Q: What does r²SCAN give for Ta2Si [I4/mcm, no. 140] (under 16 GPa)?
A: The volume per atom is 15 Å³ per atom.

Task: estimate the GFN1-xTB (tight binding) result for ZrS [P4/nmm, no. 129].
Answer: volume per atom 20 Å³ per atom
Experimentally, it has a volume of 19.88 Å³/atom (diffraction).

Q: What does HSE06+D3 give for Tl7O2F3 [R3m, no. 160]?
A: The volume per atom is 23 Å³ per atom.

Task: estimate the r²SCAN result for HfMn2Au [Fm-3m, no. 225].
Answer: volume per atom 16 Å³ per atom

Task: estimate the r2SCAN+rVV10 result for HgZnTe2 [R3m, no. 160].
Answer: volume per atom 31 Å³ per atom

Task: estimate the PET-OMat-S (machine-learned potential) result for zinc-blende ZnS [F-43m] (at 10 GPa).
Answer: volume per atom 18 Å³ per atom
Experiment gives ZnS (F-43m) at ambient pressure a volume of 19.09 Å³/atom (diffraction).

Q: What does r²SCAN give for CeCo2Si2 [I4/mmm, no. 139] (spin polarisation off)?
A: The volume per atom is 15 Å³ per atom.
Experimentally, CeCo2Si2 (I4/mmm) has a volume of 15.34 Å³/atom (diffraction).

Task: estimate the GFN1-xTB (tight binding) result for TiSe2 [Pbcn, no. 60] (remark: doubtful: it relaxed to a cell whose proportions differ from the given one's by over 8%).
Answer: volume per atom 20 Å³ per atom
When TiSe2 (P-3m1) is measured, the volume is 21.80 Å³/atom (diffraction).

Q: What does r2SCAN+rVV10 give for NaSn2SbS4 [Cm, no. 8]?
A: The volume per atom is 25 Å³ per atom.

Q: What does r2SCAN+rVV10 give for SiAs [P63/mmc, no. 194]?
A: The volume per atom is 23 Å³ per atom.

Q: What does PET-OMat-S+D3(BJ) (machine-learned potential) give for LaSBr [P4/nmm]?
A: The volume per atom is 25 Å³ per atom.

Task: estimate the r2SCAN+rVV10 result for AgC2N3 [P3121, no. 152].
Answer: volume per atom 13 Å³ per atom
Experiment gives AgC2N3 (Pnma) a volume of 14.53 Å³/atom (diffraction).